At the r²SCAN level, titanium nitride (Ti$_{19}$N$_{21}$) (No. 8) shows a volume of 10 Å³ per atom. According to r²SCAN, Ti$_{2}$WNi intermetallic (No. 71) has a volume of 15 Å³ per atom. According to HSE, Cd$_{3}$Zn$_{2}$Se$_{3}$STe (No. 8) (+1% uniaxial strain along [010]) has a volume of 27 Å³ per atom. At the r²SCAN level, GdV$_{6}$Sn$_{6}$ intermetallic (No. 191) shows a volume of 19 Å³ per atom. At the r²SCAN level, B4As3P (P-43m) shows a volume of 13 Å³ per atom. According to r²SCAN, SrScPt$_{2}$Ga intermetallic (No. 119) has a volume of 21 Å³ per atom. At the r²SCAN level, Mg$_{2}$SCl$_{2}$ (No. 164) shows a volume of 21 Å³ per atom. According to r²SCAN, Sr3Au4Ga4 (Immm) has a volume of 24 Å³ per atom. At the MACE-MPA-0 (machine-learned potential) level, Mn3Si2Te6 (P-31c) (at 3 GPa) (remark: not the ground state; doubtful: it relaxed to a cell whose proportions differ from the given one's by over 8%) shows a volume of 26 Å³ per atom. According to r²SCAN, platinum gallium silicide (Pt$_{6}$Ga$_{8}$Si) (No. 148) has a volume of 16 Å³ per atom. According to r²SCAN, VCo$_{6}$Al$_{5}$ intermetallic (No. 65) has a volume of 12 Å³ per atom. At the rev-vdW-DF2 level, cubic barium zirconate (No. 221) shows a volume of 15 Å³ per atom. In the lab, it shows a volume of 14.73 Å³/atom (diffraction).